First-principles data

We ran hybrid DFT (HSE06) on an ordered Mg₀.₄Cd₀.₆Se₀.₄Te₀.₆(100) slab (Imm2) (6.7 Å slab) (remark: doubtful: the cells may differ in a second way, such as a distortion that only some of them made, so their differences needn't come from the stated change) and found that its computed band gap Eg is 2.28 eV.
When Ag₃F₇Ge (Cm) is calculated with DFT (r2SCAN), the E_f is -1.86 eV/atom.
We ran r2SCAN+rVV10 on CdCeCl₆ (C2/m) and found that its dNN(Ce–Cl) is 2.60 Å and its dNN(Cd–Cl) is 2.62 Å.
We ran DFT (r2SCAN) on SrPd4Si4 (P42/nmc) and found that its EFG Vzz (Sr) is -1.00 ×10²¹ V/m², its quadrupole asymmetry parameter for strontium is 0.00, its magnitude of the Sr quadrupole coupling constant is 7.34 MHz, its max. NQR freq. (Sr) is 1.22 MHz, its EFG Vzz (Pd) is 1.27 ×10²¹ V/m² and its quadrupole asymmetry parameter for palladium is 0.61.
We ran HSEsol on the v_Co⁰ defect in a sheet of AgCl₃Co (calculated in a cell of 20 atoms) (remark: not the ground state; doubtful) and found that its ionisation energy is 7.46 eV.
When glassy Zn–Ga–Sn–O (17.3 at.% Zn, 12.3 at.% Ga, 11.5 at.% Sn and 58.8 at.% O) is calculated with r2SCAN+rVV10 (remark: a learned potential made the glass), the harmonic lattice specific heat CV at 100 K is 0.196 J/(g K), the harmonic lattice specific heat CV at 150 K is 0.286 J/(g K), the harmonic lattice specific heat CV at 200 K is 0.356 J/(g K), the harmonic lattice specific heat CV at 250 K is 0.407 J/(g K), the harmonic lattice specific heat CV at 300 K is 0.445 J/(g K) and the harmonic lattice specific heat CV at 400 K is 0.493 J/(g K).
When ScAu (P4/nmm) is calculated with DFT (r2SCAN), the computed band gap Eg is 0.00 eV. In the lab, ScAu (CsCl type, Pm-3m) shows a band gap of 0 eV (a metal, no gap).
We ran r2SCAN+U+rVV10 on CoO₈S₂ (C2/m) (absolute temperature 300 K) and found that its CV is 2.15 MJ/(m³ K).
When AgCsSe₃U (Cmcm) is calculated with PET-OMat-S (machine-learned potential), the average volume per atom is 31.5 A^3/atom. In the lab, AgCsSe3U (Cmcm) shows a volume of 29.85 Å³/atom (153 K, diffraction).
We ran vdW-DF-cx on IrPt₂ (P-3m1) (remark: doubtful: it includes the strain energy of another functional's geometry) and found that its E_f is 0.06 eV/atom.
When NZr₂ (P4₂/mnm) is calculated with DFT (r2SCAN), the intrinsic resistivity at 300 K is 27.0 μΩ-cm.
We ran DFT (r2SCAN) on AgZn2GaO4 (I-42m) and found that its specific heat cv at 298 K is 0.431 J/(g K).
We ran DFT (r2SCAN) on CoIr₅Ti₆ (Cmmm) and found that its 3d-projected electron count per Ti site in the occupied bands is 2.8, its Ti 3d-band center vs. EF (occupied states) is -2.95 eV, its 3d-projected electron count per Co site in the occupied bands is 7.7, its Co 3d-band center vs. EF (occupied states) is -2.76 eV, its 5d-projected electron count per Ir site in the occupied bands is 8.0 and its Ir 5d-band center vs. EF (occupied states) is -3.91 eV.
We ran DFT (r2SCAN) on NaO₁₄Sb₂Sm₃Ti₂ (C2/m) and found that its electron effective mass at 14° from the normal to the bc plane is 1.8 m_0, its conduction-band effective mass along b is 2.1 m_0 and its me* (14° from [001]) is 2.9 m_0.
When SbSc₇ (Fm-3m) is calculated with DFT (r2SCAN), the Re εr at 633 nm wavelength is -3.5 and the ε2 at 633 nm is 17.
We ran r2SCAN+rVV10 on SnGe4Te5 (Immm) and found that its EFG Vzz (Sn) is -4.11 ×10²¹ V/m².